a hybrid's calculation of manganese's light (HSE06 ΔSCF on r2SCAN+U's structure, scaled to measurement) run on magnesium zinc oxide (Mg₂ZnO₃) in Cmc2₁ finished: emission energy Eem of Mn²⁺ = 2.32 eV
a hybrid's calculation of manganese's light (HSE06 ΔSCF on r2SCAN+U's structure, scaled to measurement) run on Zn₅SbO₇F in Cm finished: emission energy Eem of Mn²⁺ = 2.47 eV
a hybrid's calculation of manganese's light (HSE06 ΔSCF on r2SCAN+U's structure, scaled to measurement) run on Ba2MgTeO6 in Fm-3m finished: emission energy Eem of Mn²⁺ = 2.227 eV